When Ba4GeP in P4/mmm is calculated with r²SCAN, the S_vib(50 K) is 66.0 J/(mol K), the S_vib(100 K) is 144.0 J/(mol K), the S_vib(200 K) is 239.4 J/(mol K), the S_vib(298 K) is 297.6 J/(mol K), the S_vib(600 K) is 401.4 J/(mol K) and the S_vib(1000 K) is 477.6 J/(mol K).

We ran r²SCAN on HfPuCa2N4 in P2/m and found that its energy above the hull (EAH) is 18 meV atom⁻¹, its cohesive energy of the solid is 5.73 eV per atom, its DOS at the Fermi level is 0.005 per eV per atom, its unrenormalized Sommerfeld coefficient γ_0 is 0.088 mJ/(mol K²), its volumetric mass density is 8.28 g cm⁻³ and its ΔH_f (incl. SOC) is -1.633 eV per atom.

We ran r²SCAN on NbWMo2 in P4/mmm and found that its energy above the hull (EAH) is 9 meV atom⁻¹, its cohesive energy of the solid is 6.51 eV per atom, its DOS at the Fermi level is 0.42 per eV per atom, its unrenormalized Sommerfeld coefficient γ_0 is 3.92 mJ/(mol K²), its volumetric mass density is 12.02 g cm⁻³ and its ΔH_f (incl. SOC) is -0.093 eV per atom.

We ran PBEsol+DMFT on Mn2SrN3 in Cmcm (-2.25% biaxial strain in the (010) plane, other dimensions held) and found that its electronic specific-heat coefficient γ is 22.104 mJ/(mol K²).

We ran harmonic phonons in HSE06 (as a correction to r2SCAN's) on zircon scandium vanadate (ScVO4) and found that its lattice vibrational entropy at 298 K from HSE06 harmonic phonons is 109.8 J/(mol K), its HSE06 harmonic constant-volume heat capacity C_V at 298 K is 108.6 J/(mol K), its upper edge divided by lower edge of the lowest-frequency gap in the HSE06 phonon spectrum (set to 1 without a gap) is 1.49, its HSE06 hybrid-functional frequency of the top Gamma-point mode excluding the LO shift is 963 cm⁻¹, its minimum phonon frequency ω_min from the HSE06 hybrid functional (negative if imaginary, otherwise 0) is 0 cm⁻¹ and its HSE06 frequency of the softest zone-centre optic mode (negative when imaginary) is 117 cm⁻¹. As measured, ScVO4 (I41/amd) has a highest zone-centre phonon of 914.2 cm⁻¹ (powder, Raman).

We ran r²SCAN on TaIr2Si in Cmcm and found that its energy above the hull (EAH) is 69 meV atom⁻¹, its cohesive energy of the solid is 7.46 eV per atom, its DOS at the Fermi level is 0.35 per eV per atom, its unrenormalized Sommerfeld coefficient γ_0 is 3.28 mJ/(mol K²), its volumetric mass density is 16.76 g cm⁻³ and its ΔH_f (incl. SOC) is -0.729 eV per atom.

We ran r²SCAN on Rh6CaSb4 in P-6m2 and found that its energy above the hull (EAH) is 0.0 meV atom⁻¹, its cohesive energy of the solid is 4.70 eV per atom, its DOS at the Fermi level is 0.49 per eV per atom, its unrenormalized Sommerfeld coefficient γ_0 is 12.8 mJ/(mol K²), its volumetric mass density is 9.54 g cm⁻³ and its ΔH_f (incl. SOC) is -0.605 eV per atom.

When Mn2LiRbI8 in P-3 is calculated with r2SCAN+U+rVV10, the energy above the hull (EAH) is 139 meV atom⁻¹, the DOS at the Fermi level is 0.60 per eV per atom, the unrenormalized Sommerfeld coefficient γ_0 is 17.2 mJ/(mol K²), the volumetric mass density is 4.47 g cm⁻³ and the ΔH_f (incl. SOC) is -0.816 eV per atom.

When PdNi4Y2As3 in P-4m2 is calculated with r²SCAN, the energy above the hull (EAH) is 60 meV atom⁻¹, the cohesive energy of the solid is 4.75 eV per atom, the DOS at the Fermi level is 0.54 per eV per atom, the unrenormalized Sommerfeld coefficient γ_0 is 12.6 mJ/(mol K²) and the volumetric mass density is 7.82 g cm⁻³.

When In2Ag5Mg in I4/mmm is calculated with r²SCAN, the energy above the hull (EAH) is 27 meV atom⁻¹, the cohesive energy of the solid is 2.69 eV per atom, the DOS at the Fermi level is 0.26 per eV per atom, the unrenormalized Sommerfeld coefficient γ_0 is 4.80 mJ/(mol K²) and the volumetric mass density is 8.83 g cm⁻³.

When WMoPt2 in P4/mmm is calculated with PET-OMAD-S (machine-learned potential), the entropy S at T = 298.15 K is 146.32 J/(mol K).

When IrRhSrGe2 in I-4m2 is calculated with r²SCAN, the energy above the hull (EAH) is 0.0 meV atom⁻¹, the cohesive energy of the solid is 5.22 eV per atom, the DOS at the Fermi level is 0.24 per eV per atom, the unrenormalized Sommerfeld coefficient γ_0 is 2.80 mJ/(mol K²), the volumetric mass density is 9.20 g cm⁻³ and the ΔH_f (incl. SOC) is -0.782 eV per atom.

When Ga4Co2Mn in R-3m is calculated with r2SCAN, harmonic, at constant volume, the harmonic heat capacity C_V at 298 K (r2SCAN) is 162.4 J/(mol K).

We ran r²SCAN on Hg2AuNa8 in C2/m and found that its energy above the hull (EAH) is 11 meV atom⁻¹, its cohesive energy of the solid is 1.35 eV per atom, its DOS at the Fermi level is 0.36 per eV per atom, its unrenormalized Sommerfeld coefficient γ_0 is 9.2 mJ/(mol K²), its volumetric mass density is 4.20 g cm⁻³ and its ΔH_f (incl. SOC) is -0.189 eV per atom.

When Ni7Pt in P-6m2 is calculated with PBEsol+DMFT, the electronic specific-heat coefficient γ is 137.12 mJ/(mol K²).

When TiMn3Ag3S8 in R-3m is calculated with r²SCAN, the S_vib(50 K) is 76 J/(mol K), the S_vib(100 K) is 198 J/(mol K), the S_vib(200 K) is 396 J/(mol K), the S_vib(298 K) is 531 J/(mol K), the S_vib(600 K) is 784 J/(mol K) and the S_vib(1000 K) is 974 J/(mol K).

We ran r²SCAN on FeB-type zirconium monogermanide (ZrGe) and found that its energy above the hull (EAH) is 0.0 meV atom⁻¹, its cohesive energy of the solid is 5.66 eV per atom, its DOS at the Fermi level is 0.17 per eV per atom, its unrenormalized Sommerfeld coefficient γ_0 is 0.82 mJ/(mol K²) and its volumetric mass density is 7.23 g cm⁻³.

When strontium lutetium oxide (SrLu2O4) in Cmcm is calculated with r²SCAN, the heat capacity at constant volume (50 K) is 29.4 J/(mol K), the heat capacity at constant volume (100 K) is 69.3 J/(mol K), the heat capacity at constant volume (200 K) is 121.8 J/(mol K), the heat capacity at constant volume (298 K) is 145.6 J/(mol K), the heat capacity at constant volume (600 K) is 166.6 J/(mol K) and the heat capacity at constant volume (1000 K) is 171.5 J/(mol K).

When ZnNb6Ta in Amm2 is calculated with r²SCAN, the energy above the hull (EAH) is 53 meV atom⁻¹, the cohesive energy of the solid is 6.00 eV per atom, the DOS at the Fermi level is 1.06 per eV per atom, the unrenormalized Sommerfeld coefficient γ_0 is 20.00 mJ/(mol K²), the volumetric mass density is 9.47 g cm⁻³ and the ΔH_f (incl. SOC) is 0.003 eV per atom.

We ran r²SCAN on ZnPtSbO6 in P-31c and found that its S_vib(50 K) is 11.7 J/(mol K), its S_vib(100 K) is 43.2 J/(mol K), its S_vib(200 K) is 110.7 J/(mol K), its S_vib(298 K) is 171.0 J/(mol K), its S_vib(600 K) is 303.3 J/(mol K) and its S_vib(1000 K) is 412.2 J/(mol K).

When orthorhombic calcium zirconate (CaZrO3) in Pnma is calculated with r2SCAN, harmonic, at constant volume, the harmonic heat capacity C_V at 298 K (r2SCAN) is 100.0 J/(mol K). In the lab, it shows a heat capacity of 99.55 J/(mol K) (296.1 K).

When Pt2Sn3 with cobalt occupying 1 out of 8 platinum sites and aluminum occupying 6 out of 12 tin sites is calculated with r²SCAN (remark: it fails the test of stability), the relative volume of formation is -0.992 %, the energy of formation ΔE_f is -0.712 eV/atom and the energy with respect to the most stable combination of other phases is 0.069 eV/atom.

We ran r2SCAN, harmonic, at constant volume on Ba7In4HfTa4O24 in R3m and found that its harmonic heat capacity C_V at 298 K (r2SCAN) is 824 J/(mol K).

We ran PBEsol+DMFT on W3Ti in Cmcm and found that its electronic specific-heat coefficient γ is 9.380 mJ/(mol K²).

When nickel trialuminide (NiAl3) in C2/m (-1% uniaxial strain along [100]) is calculated with PBEsol+DMFT, the electronic specific-heat coefficient γ is 4.616 mJ/(mol K²).

We ran r²SCAN on RuV3 in Fm-3m and found that its energy above the hull (EAH) is 18 meV atom⁻¹, its cohesive energy of the solid is 5.40 eV per atom, its DOS at the Fermi level is 0.51 per eV per atom, its unrenormalized Sommerfeld coefficient γ_0 is 4.84 mJ/(mol K²) and its volumetric mass density is 8.03 g cm⁻³.

When ZnNiPtTi in I-4m2 is calculated with PBEsol+DMFT, the electronic specific-heat coefficient γ is 4.044 mJ/(mol K²).

When a-Ta3N is calculated with r²SCAN (remark: a learned potential made the glass; some cells are partly ordered), the vibrational entropy S_vib at 300 K is 3.74 k_B per atom and the zero-point energy is 43.1 meV atom⁻¹.

When PtPd2Cr in I-4m2 is calculated with r²SCAN, the energy above the hull (EAH) is 21 meV atom⁻¹, the cohesive energy of the solid is 4.56 eV per atom, the DOS at the Fermi level is 0.88 per eV per atom, the unrenormalized Sommerfeld coefficient γ_0 is 8.24 mJ/(mol K²), the volumetric mass density is 12.96 g cm⁻³ and the ΔH_f (incl. SOC) is -0.215 eV per atom.

We ran r²SCAN on Pd2Sr2Ba in P4/mbm and found that its energy above the hull (EAH) is 61 meV atom⁻¹, its cohesive energy of the solid is 3.23 eV per atom, its DOS at the Fermi level is 0.25 per eV per atom, its unrenormalized Sommerfeld coefficient γ_0 is 2.90 mJ/(mol K²) and its volumetric mass density is 5.57 g cm⁻³.

When Ni9Zr2Ge in P4/mmm is calculated with r²SCAN, the energy above the hull (EAH) is 32 meV atom⁻¹, the cohesive energy of the solid is 5.11 eV per atom, the DOS at the Fermi level is 0.16 per eV per atom, the unrenormalized Sommerfeld coefficient γ_0 is 4.6 mJ/(mol K²) and the volumetric mass density is 8.87 g cm⁻³.

When CuAg2Sr2O2Se2 in I4/mmm is calculated with PBEsol+DMFT, the electronic specific-heat coefficient γ is 7.776 mJ/(mol K²).